Simulation summary

Formula, Space group, System, measured, Theory, Volume [Å³ per atom]
CsScMo2O8 (cesium scandium molybdenum oxide), P-3m1, -, -, DFT-r2SCAN, 19.9
LuAlTa2O8 (lutetium aluminum tantalum oxide), Imm2, -, -, MS1, 11.6
CaRu2S5O, Cm, +2% uniaxial strain along [100], -, DFT-r2SCAN, 16.8
Y3Au2Ag intermetallic, P4/mmm, -, -, DFT-r2SCAN, 23.3
YIn3Sc4Te4 (yttrium indium scandium telluride), I4mm, -, -, TM, 26.7
GaAl2BP4, R3m, +1.2% biaxial strain in the (0001) plane, -, DFT-r2SCAN, 18.6
KVO2(SO4), P2_12_12_1, -, -, DFT-r2SCAN, 13.9
K3TaTe2Se2, Pnma, -, -, DFT-r2SCAN, 37.1
Ba3O2 (barium oxide), P4/nmm, -, -, r2SCAN+rVV10, 27.2
Si3GeC4, Amm2, at 6 GPa, -, DFT-r2SCAN, 10.9
B5N4P, Imm2, -, -, N12, 6.7
ZnGeO3, Pca2_1, -, -, DFT-r2SCAN, 9.4
BiFeIO6, P-31c, -, -, DFT-r2SCAN, 13.3
La4Zn4As3P, Imm2, -, -, DFT-r2SCAN, 22.1
HfNiGa2, I4mm, -, volume = 15.16 Å³/atom (diffraction), DFT-r2SCAN, 15.0
SiGe, I-4m2, -, -, SCAN, 16.6